DFT results

Q: What does DFT (r2SCAN) give for tetragonal FeCaLiF6 (P4_2nm)?
A: The density is 3.19 g/cm³, the energy above competing phases is 39 meV/atom and the cohesive energy is 4.76 eV/atom.

In experiments on TiNiO3 (R-3), the formation enthalpy is -287.35 kcal/mol (298 K).
Q: What does r²SCAN+U give for ilmenite TiNiO3?
A: The formation energy is -2.48 eV/atom.

Task: estimate the DFT (r2SCAN) result for tetragonal RhU2C2 (I4/mmm).
Answer: largest atomic moment 1.18 μB, magnetisation 0.41 T, size of the spin polarisation at Fermi level 73 % and lead of parallel spins over the best other order 22 meV per magnetic atom

Q: What does DFT (r2SCAN) give for KTa(PO4)2 (C2/c)?
A: The bulk modulus is 30 GPa, the shear modulus is 24 GPa and the Young's modulus is 56 GPa.

Task: estimate the r²SCAN+rVV10 result for BiCr3S6 (C2/m).
Answer: formation energy -0.88 eV/atom

Q: What does DFT (r2SCAN) give for orthorhombic OsPtO4 (Cmmm)?
A: The formation energy is -0.85 eV/atom.

Q: What does MS2 give for cubic MoNb (Pm-3m)?
A: The volume is 16.5 Å³/atom.

Task: estimate the DFT (r2SCAN) result for trigonal InCuAu2 (P3m1) (on the lattice of Au2AgIn) (remark: doubtful).
Answer: density of states within about 0.2 eV of the Fermi level 0.262 states/eV per atom

Q: What does r²SCAN+rVV10 give for SnReCl8 (Immm)?
A: The formation energy is -0.99 eV/atom.

Q: What does GW (G0W0@PBE) give for trigonal ordered AlAs0.5Sb0.5 (P3m1) (+2% uniaxial strain along [1-100])?
A: The calculated smallest direct gap is 1.090 eV.

In the lab, NbP (I41md) shows a bulk modulus of 207 GPa (synchrotron XRD in a diamond anvil cell).
Q: What does PET-OMAD-S (machine-learned potential) give for hexagonal NbP (P-6m2)?
A: The bulk modulus is 176 GPa.

Task: estimate the r²SCAN+D4 result for tetragonal AcOI (P4/nmm).
Answer: volume 27.8 Å³/atom

Q: What does rigid-ion Morse (force field) give for monoclinic ordered Sn0.25Si0.75O2 (C2/m)?
A: The volume is 9.2 Å³/atom.

Task: estimate the r²SCAN+U result for tetragonal FeBa2F6 (I4/mmm).
Answer: density 5.34 g/cm³ and energy above competing phases 6 meV/atom

Q: What does DFT (PBEsol) give for rhombohedral TiSiC2 (R3m) (+1.5% biaxial strain in the (0001) plane)?
A: The lattice constant a is 3.217 Å, the lattice constant c is 15.86 Å, the density is 3.506 g/cm³, the mean distance to the nearest neighbour is 1.937 Å, the shortest distance from C to its first shell of neighbours is 1.900 Å and the longest distance from C to its first shell of neighbours is 2.063 Å.

When Bi2Mg2Ba (P-3m1) is measured, the density is 5.95 g/cm³ (Al2CaSi2 type, X-ray density).
Task: estimate the r²SCANh result for trigonal Bi2Mg2Ba (P-3m1).
Answer: calculated least direct gap 1.43 eV, calculated band gap with spin-orbit coupling 0.82 eV, density 5.87 g/cm³ and energy above competing phases -104 meV/atom

Task: estimate the DFT (r2SCAN) result for orthorhombic AgYbSb (Pnma).
Answer: magnetic moment 0.00 μB/atom

Task: estimate the DFT (PBE) result for ErOs3Si2 (Imma).
Answer: shear modulus 71 GPa and Young's modulus 190 GPa

Q: What does DFT (r2SCAN) give for monoclinic VFeCoO5 (C2/c)?
A: The largest altermagnetic splitting is 0.53 eV, the mean altermagnetic splitting is 0.098 eV and the lead of the best altermagnetic order over the best other is 97.3 meV per magnetic atom.

Q: What does r²SCAN+U give for trigonal WMnLiCl6 (P312)?
A: The volume is 23.7 Å³/atom.

Q: What does DFT (PBEsol) give for Pt2Al3 (P-3m1) (at 10 GPa)?
A: The volume is 15.0 Å³/atom.

Task: estimate the non-SCC DFTB (tight binding) result for BN (F-43m) (+2% biaxial strain in the (001) plane, other dimensions held).
Answer: electron effective mass 0.58 m_e

Task: estimate the PET-MAD-S 1.6 (machine-learned potential) result for hexagonal MoTa2N3 (P-6m2).
Answer: elastic constant C44 130.4 GPa, Poisson's ratio (Hill average) 0.243, longitudinal speed of sound in a polycrystal 6.123 km/s, transverse speed of sound in a polycrystal 3.566 km/s and elastic Debye temperature 537.0 K

Experimentally, BaSiN2 (Cmce) has an optical gap of 4.1 eV (roughly, at an unstated temperature).
Task: estimate the DFT (r2SCAN) result for orthorhombic BaSiN2 (Cccm).
Answer: calculated least direct gap 2.34 eV

Task: estimate the DFT (r2SCAN) result for α-ThSi2.
Answer: width of the hyperbolic range of photon energy 0.00 eV, chroma C* 8, lightness L* 83, redness a* 4, yellowness b* 7 and least plasma energy over polarisations 5.50 eV

Task: estimate the VASP (PBE+U) result for the Ba–O complex in Al9Ga27N36.
Answer: level above the valence edge 0.9574 eV, barrier to hole capture 0.156 eV, log10 of the hole capture coefficient -8.43 cm³/s and luminescence energy 2.36 eV

Q: What does hybrid DFT (HSE06) give for tetragonal GaZn2CuS4 (I-4)?
A: The calculated least direct gap is 2.52 eV.

Task: estimate the r²SCAN+D3(BJ) result for an ultrathin sheet of monoclinic Ga3In3S2Se4 (Cm) (2 layers).
Answer: cleavage energy 0.26 J/m2

Experimentally, YAlO3 (orthorhombic, Pnma) has a density of 5.35 g/cm³ (single crystal, undoped).
Task: estimate the DFT (r2SCAN) result for YAlO3 (P63cm).
Answer: density 4.67 g/cm³ and cohesive energy 6.79 eV/atom

Task: estimate the DFT (r2SCAN) result for tetragonal Fe5Na3O8 (P-4).
Answer: largest atomic moment 3.53 μB, magnetisation 0.17 T and lead of parallel spins over the best other order -287 meV per magnetic atom

Task: estimate the DFT (r2SCAN) result for NaEuO2 (I41/amd).
Answer: largest atomic moment 5.96 μB and magnetisation 1.21 T

Q: What does r²SCAN+U give for cubic Mn3AsBr3 (Pm-3m)?
A: The volume is 23.7 Å³/atom.